- magnesium nickel technetium oxide MgNiTc₂O₆ (R3): r2SCAN+U largest atomic magnetic moment 1.66 μ_B, E(lowest non-FM order) − E(FM) -119 meV per magnetic atom
- cesium lanthanum technetium oxide CsLaTc₂O₆ (Fm3̄m): r2SCAN+rVV10 largest atomic magnetic moment 1.43 μ_B, volume magnetization μ0M 0.00 T, E(lowest non-FM order) − E(FM) -407.1 meV per magnetic atom
- La2Co3Si (R-3m): r2SCAN largest atomic magnetic moment 0.81 μ_B, volume magnetization μ0M 0.03 T, Fermi-level spin polarization magnitude 1 %, E(lowest non-FM order) − E(FM) -7 meV per magnetic atom
- sodium copper fluoride NaCuF₄ (P2₁): r2SCAN+rVV10 largest atomic magnetic moment 1.14 μ_B, volume magnetization μ0M 0.00 T, E(lowest non-FM order) − E(FM) -127.8 meV per magnetic atom
- Ti6NbMo (R-3m): r2SCAN (remark: the magnetic order is undecided) largest atomic magnetic moment 0.82 μ_B, volume magnetization μ0M 0.00 T, Fermi-level spin polarization magnitude 0.0 %
- Co5NiPt2 (P4/mmm): r2SCAN largest atomic magnetic moment 2.11 μ_B, volume magnetization μ0M 1.37 T, Fermi-level spin polarization magnitude 69 %, E(lowest non-FM order) − E(FM) 117 meV per magnetic atom
- Ce2O2S (P-3m1): r2SCAN largest atomic magnetic moment 0.90 μ_B
- ZnMnS2 (Pmc21): r2SCAN largest atomic magnetic moment 4.13 μ_B, volume magnetization μ0M 0.00 T, E(lowest non-FM order) − E(FM) -110 meV per magnetic atom
- FeSiN₂ (Pna2₁): r2SCAN largest atomic magnetic moment 3.09 μ_B, volume magnetization μ0M 0.00 T, E(lowest non-FM order) − E(FM) -73 meV per magnetic atom
- MnPtSi (Pnma): r2SCAN largest atomic magnetic moment 3.68 μ_B, volume magnetization μ0M 0.94 T, Fermi-level spin polarization magnitude 0.0 %, E(lowest non-FM order) − E(FM) 14 meV per magnetic atom; vs experimental value: saturation moment per atom = 1 μB (orthorhombic TiNiSi-type, in a saturating field, 2 K, pulsed-field magnetisation up to 600 kOe)
- cobalt gallium aluminum oxide CoGaAlO₄ (Imma): r2SCAN+U largest atomic magnetic moment 2.50 μ_B, volume magnetization μ0M 0.00 T, E(lowest non-FM order) − E(FM) -10 meV per magnetic atom
- Fr3NiO2(O2)2 (P-1): r2SCAN+U largest atomic magnetic moment 0.81 μ_B, volume magnetization μ0M 0.14 T, E(lowest non-FM order) − E(FM) 2 meV per magnetic atom
- calcium cobalt technetium oxide Ca₂CoTcO₅ (Pnma): r2SCAN largest atomic magnetic moment 2.29 μ_B, volume magnetization μ0M 0.00 T, E(lowest non-FM order) − E(FM) -132 meV per magnetic atom
- KAuSb (P63/mmc): r2SCAN+rVV10 largest atomic magnetic moment 0.08 μ_B, volume magnetization μ0M 0.03 T, Fermi-level spin polarization magnitude 32 %, E(lowest non-FM order) − E(FM) 6.9 meV per magnetic atom
- intermetallic V₂FePt₃ (P2/c): r2SCAN largest atomic magnetic moment 3.06 μ_B, volume magnetization μ0M 0.00 T, Fermi-level spin polarization magnitude 14 %
- intermetallic MgMn₃Ni₄ (Im3̄m): r2SCAN largest atomic magnetic moment 3.74 μ_B, volume magnetization μ0M 1.68 T, Fermi-level spin polarization magnitude 1 %, E(lowest non-FM order) − E(FM) 101.8 meV per magnetic atom